First-principles data

formula	symmetry	measured	theory	shear modulus of elasticity [GPa]	modulus of elasticity [GPa]	Poisson's coefficient ν	theoretical density [g cm⁻³]	bulk modulus (K) [GPa]	universal elastic anisotropy index
tetragonal CeIrIn5 intermetallic	P4/mmm	bulk modulus = 87.6 GPa (tetragonal HoCoGa5 type, powder, 295 K, high-pressure x-ray diffraction)	DFT (r2SCAN)	46.0	115	0.25	9.09	78.4	0.08